DFT results

Compound; Symmetry; measured; Method; Result
TlGdSeS; R3m; -; r2SCAN+rVV10; "energy above hull 2 meV/atom; cohesive energy 4.74 eV/atom; density 7.09 g/cm³; formation energy with spin-orbit coupling -1.593 eV/atom"
(H3O)I·2H2O; Cc; -; r2SCAN+rVV10; "energy above hull 0.0 meV/atom; cohesive energy 3.32 eV/atom; density 2.58 g/cm³; formation energy with spin-orbit coupling -0.920 eV/atom"
Rb2CdP2O6; R-3m; -; r²SCAN; "energy above hull 34 meV/atom; cohesive energy 4.59 eV/atom; density 4.40 g/cm³"
Ba2Ir; C2/m; -; r2SCAN+rVV10; "energy above hull 84 meV/atom; cohesive energy 4.16 eV/atom; density 6.50 g/cm³; formation energy with spin-orbit coupling -0.120 eV/atom"
CsRb3In2Br6; C2/m; -; r2SCAN+rVV10; "energy above hull 56 meV/atom; cohesive energy 2.99 eV/atom; density 3.83 g/cm³"
MgGe4V2O12; P1; -; r2SCAN+U; "energy above hull 43 meV/atom; density 4.43 g/cm³"
K2InVF6; P-1; -; r2SCAN+U; "energy above hull 71 meV/atom; density 3.46 g/cm³"
CuCrHfS4; P2; -; r²SCAN; "energy above hull 81 meV/atom; cohesive energy 4.82 eV/atom; density 5.41 g/cm³; formation energy with spin-orbit coupling -1.171 eV/atom"
KLi3Pa4S12; Im-3; -; r²SCAN; "energy above hull 54 meV/atom; cohesive energy 5.02 eV/atom; density 4.67 g/cm³; formation energy with spin-orbit coupling -1.708 eV/atom"
AgVF5; C2/c; -; r2SCAN+U; "energy above hull 0.0 meV/atom; density 4.11 g/cm³"
K2CdHfTe4; P2/m; -; r2SCAN+rVV10; "energy above hull 36 meV/atom; cohesive energy 3.46 eV/atom; density 5.58 g/cm³; formation energy with spin-orbit coupling -0.970 eV/atom"
AgInTe2; Pna2_1; "AgInTe2 (I-42d): cohesive energy = 2.68 eV per atom (mass spectrometry); AgInTe2 (chalcopyrite, I-42d): density = 6.12 g/cm³ (X-ray); AgInTe2 (I-42d): formation enthalpy = -115.1 kJ/mol (powder, 298 K, solid-state EMF at 420-489 K)"; r2SCAN+rVV10; "energy above hull 6 meV/atom; cohesive energy 3.03 eV/atom; density 5.93 g/cm³; formation energy with spin-orbit coupling -0.313 eV/atom"